DFT (LDA) gives CoPd3 [P4/mmm] (ε_biax = +1% in the (001) plane) a volume of 13.4 Å³/atom. r2SCAN+rVV10 gives In5As3S3 [Pmm2] a volume of 28.0 Å³/atom. r2SCAN+U+rVV10 predicts that Na6VI8 [Fm-3m] has a volume of 33.8 Å³/atom. DFT-r2SCAN gives NiRh3Pt [C2/m] a volume of 13.5 Å³/atom. DFT-r2SCAN gives PtIrTeSe3 [Pm] a volume of 22.8 Å³/atom. DFT-r2SCAN predicts that Na3PdH4 [Pmn21] has a volume of 13.1 Å³/atom. Stillinger-Weber (force field) gives Cd5ZnS4Se2 [P3m1] a volume of 24.8 Å³/atom. r2SCAN+rVV10 predicts that Tl2OsI2Br4 [C2/m] has a volume of 31.6 Å³/atom. r2SCAN+rVV10 predicts that AlAtBr6 [P21] has a volume of 34.1 Å³/atom. DFT-r2SCAN gives MnFeGe2 [Imm2] a volume of 14.8 Å³/atom. DFT-r2SCAN predicts that EuAlF6 [Fm-3m] has a volume of 16.4 Å³/atom. SOGGA11 predicts that Sn5Se7 [C2/m] has a volume of 25.3 Å³/atom. DFT-r2SCAN predicts that Ti3CrIr12 [P4/mmm] has a volume of 14.1 Å³/atom. PET-OMAD-S (machine-learned potential) gives Ga2AlSbTe3 [Cm] a volume of 30.3 Å³/atom. DFT-r2SCAN predicts that Ag2Ga5 [R-3m] has a volume of 17.9 Å³/atom. r2SCAN+U gives Li4Cr3Ti2V3O16 [P1] a volume of 9.8 Å³/atom. DFT-r2SCAN predicts that Cu2BeSnTe4 [I-4] has a volume of 27.1 Å³/atom. r2SCAN+rVV10 predicts that CaAg2SnS4 [I-42m] has a volume of 25.1 Å³/atom. DFT-r2SCAN predicts that RaAl2H6 [R3m] has a volume of 18.3 Å³/atom. r2SCAN+rVV10 predicts that GeAsSe [C2/m] has a volume of 24.9 Å³/atom. Experimentally, GeAsSe (Pnna) has a volume of 24.94 Å³/atom (diffraction). DFT-PBEsol gives Cs2ScAlF4Cl4 [I4/mmm] a volume of 21.9 Å³/atom. r2SCAN+rVV10 predicts that YNb4Se8 [P63/mmc] has a volume of 22.9 Å³/atom. DFT-r2SCAN predicts that Ti6PdBi2 [P-62m] has a volume of 19.0 Å³/atom. DFT-r2SCAN gives ordered Cu3Ta0.6Nb0.4S4 [P-42m] a volume of 20.7 Å³/atom. DFT-r2SCAN predicts that Ba3Y2F12 [P4/mbm] has a volume of 15.7 Å³/atom. DFT (LDA) gives Mg3CdF8 [Cmmm] (-1.5% biaxial strain in the (100) plane) a volume of 11.5 Å³/atom. DFT-r2SCAN gives Sr2BiCuO6 [C2/m] a volume of 14.2 Å³/atom. r2SCAN+rVV10 predicts that Cs2CuI8 [P-1] has a volume of 42.6 Å³/atom. r2SCAN+rVV10 gives half-Heusler TaIrSn a volume of 19.6 Å³/atom. PET-OMAD-S (machine-learned potential) predicts that ordered Ba2InTe1.5Se2.5 [P1] has a volume of 32.9 Å³/atom. SevenNet-l3i5 (machine-learned potential) predicts that NiCuSn [I4mm] (at 8 gigapascals) has a volume of 13.9 Å³/atom. MACE-MPA-0 (machine-learned potential) predicts that ordered Mg0.75Hg0.25O [C2/m] has a volume of 11.0 Å³/atom.